Thermal expansion at 300 K, by material and method

211 MAX phase Ta2AlC: calculated: r²SCAN 6 10⁻⁶/K | expt.: 8 10⁻⁶/K (211 MAX phase, polycrystal, dilatometry); 7.2 10⁻⁶/K (dilatometry); 8.3 10⁻⁶/K (average over a and c axes, high-temperature diffraction)
YVO4 (I41/amd): calculated: r²SCAN 3.814 10⁻⁶/K; PET-OMAD-S (machine-learned potential) 4.028 10⁻⁶/K; GGA-PBEsol 3.816 10⁻⁶/K | expt.: 7.3 10⁻⁶/K
β-MnO2 (P42/mnm): calculated: r2SCAN+U, quasi-harmonic to first order 4.7 10⁻⁶/K; r2SCAN+U 4.8 10⁻⁶/K; a learned potential, quasi-harmonic to first order, on a structure that the potential relaxed and DFT didn't 5.2 10⁻⁶/K | expt.: 8.53 10⁻⁶/K (powder, 298 to 673 K, high-temperature in situ X-ray diffraction in air)
Li2B4O7 (I41cd): calculated: PBEsol, quasi-harmonic to first order -1.4 10⁻⁶/K; GGA-PBEsol -1.5 10⁻⁶/K; r²SCAN -1.5 10⁻⁶/K | expt.: 3.7 10⁻⁶/K (single crystal, along c, 293 to 308 K); 11.1 10⁻⁶/K (single crystal, along a); 11 10⁻⁶/K (single crystal, along a, 293 to 308 K)
LaVO4 (P21/c): calculated: r²SCAN 8.2 10⁻⁶/K | expt.: 9.74 10⁻⁶/K (303 to 1173 K, high-temperature powder XRD)
orthorhombic CsPbCl3 (Pnma): calculated: r2SCAN+rVV10, quasi-harmonic to first order 28.3 10⁻⁶/K | expt.: 42 10⁻⁶/K (295 K)
monoclinic Gd2O3 (C2/m): calculated: r²SCAN 8.3 10⁻⁶/K | expt.: 10.5 10⁻⁶/K (monoclinic, mean)
rock-salt RbI: calculated: GGA-PBE 46.29 10⁻⁶/K; GGA-PBEsol 41.64 10⁻⁶/K; r²SCAN 38.83 10⁻⁶/K | expt.: 39.2 10⁻⁶/K (283 K)
InI (Cmcm): calculated: GGA-PBEsol 40.15 10⁻⁶/K | expt.: 17 10⁻⁶/K (along a, 295 K, room-temperature value quoted from Sidorov et al.)
Cr (Im-3m): calculated: r²SCAN 12.2 10⁻⁶/K; GGA-PBEsol 6.308 10⁻⁶/K; GGA-PBE 6.719 10⁻⁶/K | expt.: 6.5 10⁻⁶/K (bcc, 293 to 313 K); 6.12 10⁻⁶/K (293 K); 6.2 10⁻⁶/K (273 to 373 K); 6 10⁻⁶/K (at STP)
zircon-type LuPO4 (I41/amd): calculated: r²SCAN 4.501 10⁻⁶/K; PET-OMAD-S (machine-learned potential) -1.224 10⁻⁶/K; GGA-PBEsol 4.53 10⁻⁶/K | expt.: 6.2 10⁻⁶/K (zircon, 293 to 1273 K, dilatometer); 6.44 10⁻⁶/K (zircon, 298 to 1273 K, average over axes, high-temperature XRD)
grossite (CaAl4O7): calculated: a learned potential, quasi-harmonic to first order, on a structure that the potential relaxed and DFT didn't 2.4 10⁻⁶/K; r²SCAN 2.5 10⁻⁶/K; first-order quasi-harmonic phonons in HSE06 (with r2SCAN's k-mesh correction) 2.8 10⁻⁶/K | expt.: 5 10⁻⁶/K (273 to 1123 K)